Calculated properties

DFT-r2SCAN gives Mo3RbO8 (P-3m1) a largest atomic moment of 1.38 μB, a magnetisation of 0.00 T and a lead of parallel spins over the best other order of -61 meV per magnetic atom.
DFT-r2SCAN predicts that PuBa2LiO6 (Fm-3m) has a largest atomic moment of 1.15 μB, a magnetisation of 0.00 T and a lead of parallel spins over the best other order of -1 meV per magnetic atom.
r2SCAN+U predicts that LiNiMn2F7 (P-1) has a largest atomic moment of 4.17 μB, a magnetisation of 0.73 T and a lead of parallel spins over the best other order of -13 meV per magnetic atom.
DFT-r2SCAN predicts that Co8MnTa3 (P-4m2) has a largest atomic moment of 3.60 μB, a magnetisation of 1.15 T, a size of the spin polarisation at Fermi level of 11 % and a lead of parallel spins over the best other order of 34 meV per magnetic atom.
r2SCAN+rVV10 predicts that U2KSe6 (Immm) (remark: the magnetic order is undecided) has a largest atomic moment of 2.01 μB, a magnetisation of 0.20 T, a size of the spin polarisation at Fermi level of 29 % and a lead of parallel spins over the best other order of 0.0 meV per magnetic atom.
DFT-r2SCAN gives AgCoLa2Sb4 (P4/nmm) (remark: the magnetic order is undecided) a largest atomic moment of 1.31 μB, a magnetisation of 0.00 T, a size of the spin polarisation at Fermi level of 0.0 % and a lead of parallel spins over the best other order of -1 meV per magnetic atom.
DFT-r2SCAN gives CoMnGe (Ima2) a largest atomic moment of 3.49 μB, a magnetisation of 1.31 T, a size of the spin polarisation at Fermi level of 4 % and a lead of parallel spins over the best other order of 109 meV per magnetic atom. As measured, CoMnGe (Pnma) has a net moment of 1.29 μB/atom. As measured, CoMnGe (hexagonal Ni2In-type, P63/mmc) has an ordered moment of 2.4 μB (for Mn, NMR).
r2SCAN+U gives BaFe2(AsO4)2 (P1) a largest atomic moment of 3.46 μB, a magnetisation of 0.00 T and a lead of parallel spins over the best other order of -5 meV per magnetic atom.
DFT-r2SCAN gives BeCo4Fe2B2 (I4/mcm) a largest atomic moment of 2.53 μB, a magnetisation of 1.55 T, a size of the spin polarisation at Fermi level of 63 % and a lead of parallel spins over the best other order of 59 meV per magnetic atom.
DFT-r2SCAN predicts that MnCu2Ba2O2Se2 (I4/mmm) has a largest atomic moment of 3.99 μB, a magnetisation of 0.00 T and a lead of parallel spins over the best other order of -54 meV per magnetic atom.
DFT-PBE gives quadruple perovskite V4Cu3CaO12 a largest atomic moment of 0.25 μB, a magnetisation of 0.03 T, a size of the spin polarisation at Fermi level of 29 % and a lead of parallel spins over the best other order of 0.0 meV per magnetic atom.
DFT-r2SCAN predicts that PbAgBa (P6_3/mmc) has a largest atomic moment of 0.14 μB, a magnetisation of 0.07 T, a size of the spin polarisation at Fermi level of 38 % and a lead of parallel spins over the best other order of 38 meV per magnetic atom.
r2SCAN+rVV10 gives Al4Co2Cs3F21 (Cmcm) a largest atomic moment of 3.02 μB, a magnetisation of 0.00 T and a lead of parallel spins over the best other order of -26 meV per magnetic atom.
r2SCAN+U+rVV10 gives CoNiCl4 (Imma) a largest atomic moment of 2.67 μB, a magnetisation of 0.48 T and a lead of parallel spins over the best other order of 1 meV per magnetic atom.
DFT-PBE predicts that AlEu2F7 (P2_1/c) has a largest atomic moment of 6.68 μB, a magnetisation of 1.01 T and a lead of parallel spins over the best other order of 0.0 meV per magnetic atom.
DFT-r2SCAN gives CoFeO4H2 (P-1) a largest atomic moment of 3.84 μB, a magnetisation of 0.00 T and a lead of parallel spins over the best other order of -11 meV per magnetic atom.